Reported measurements

KNdTe2 (R-3m, hexagonal axes, 12 atoms per cell, diffraction) by measurement -> conventional cell volume 443.6 Å³
La (β, cF4, Fm-3m, 4 atoms per cell, phase stable above 340 C) by measurement -> conventional cell volume 149.3 Å³